Simulation summary

When Ni₂ZrS₄ in P2₁/m is calculated with r2SCAN+rVV10, the total magnetic moment per atom is 0.0 μB per atom.
When RbCeHgO3 in Amm2 is calculated with r²SCAN (remark: the magnetic order is undecided), the total magnetic moment per atom is 0.0 μB per atom.
We ran r²SCAN on Y₆NiPt in Pmc2₁ and found that its total magnetic moment per atom is 0.2 μB per atom.
When RuCo₄Si₅ in Cmmm is calculated with GGA-PBEsol, the total magnetic moment per atom is 0.2 μB per atom.
When Fe₃Cu in Cmmm is calculated with r²SCAN, the total magnetic moment per atom is 2.0 μB per atom.
We ran HSE06 on Pb₂TiO₄ in P4₂/mbc and found that its total magnetic moment per atom is 0.0 μB per atom.
We ran r2SCAN+U on SrMnF₅ in C2/c and found that its total magnetic moment per atom is 0.0 μB per atom.
We ran r2SCAN+rVV10 on rokühnite (H₄FeO₂Cl₂) and found that its total magnetic moment per atom is 0.4 μB per atom. When it is measured, the saturation moment per atom is 0.4722 μB (in a saturating field, 4 K, static-field magnetization).
When Ga2Se3 in C2/m is calculated with r2SCANh, the total magnetic moment per atom is 0.0 μB per atom.
We ran r2SCAN+rVV10 on K2PdSnS4 in I4/mcm and found that its total magnetic moment per atom is 0.0 μB per atom.
When ZrMnGe in I4/mmm is calculated with LDA, the total magnetic moment per atom is 0.4 μB per atom.
When Rb2U2TiSe6 in C2/m is calculated with r2SCAN+rVV10, the total magnetic moment per atom is 0.5 μB per atom.
When NbMnFe₄ in F-43m is calculated with r²SCAN, the total magnetic moment per atom is 2.0 μB per atom.
We ran r²SCAN on CsY2Ag3Te5 in Cmcm and found that its total magnetic moment per atom is 0.0 μB per atom.
We ran r²SCAN on hafnium germanate (HfGeO₄) in Cmmm and found that its total magnetic moment per atom is 0.0 μB per atom.
When NaHoGe₂Te₄ in R-3m is calculated with r2SCAN+rVV10 (remark: 4f moments left out), the total magnetic moment per atom is 0.0 μB per atom.
When MoRuCo in P6₃/mmc (in the TaRuCo lattice) is calculated with r2SCAN-L, the total magnetic moment per atom is 0.0 μB per atom.
When U₃Hf₂ZrN₆ in C2/m is calculated with r²SCAN, the total magnetic moment per atom is 0.5 μB per atom.
We ran r²SCAN on PrAu₉Zn₃ in C2/m (remark: 4f moments left out) and found that its total magnetic moment per atom is 0.0 μB per atom.
When YPtZn in Pnma is calculated with r²SCAN, the total magnetic moment per atom is 0.0 μB per atom.
We ran HSE06 on SrMnGe in P4/nmm and found that its total magnetic moment per atom is 1.3 μB per atom.
We ran HSE06+D3 on HfMoO5 in P21/c and found that its total magnetic moment per atom is 0.0 μB per atom.
We ran PBEsol+SOC on β-uranium disilicide(11-20) (film thickness 4.0 Å) (remark: doubtful: differences from other cells or methods may come from unequal k-meshes, smearings or other settings) and found that its total magnetic moment per atom is 0.5 μB per atom.
When Co₂Pt₃Zn in P4/mmm is calculated with r²SCAN, the total magnetic moment per atom is 0.8 μB per atom.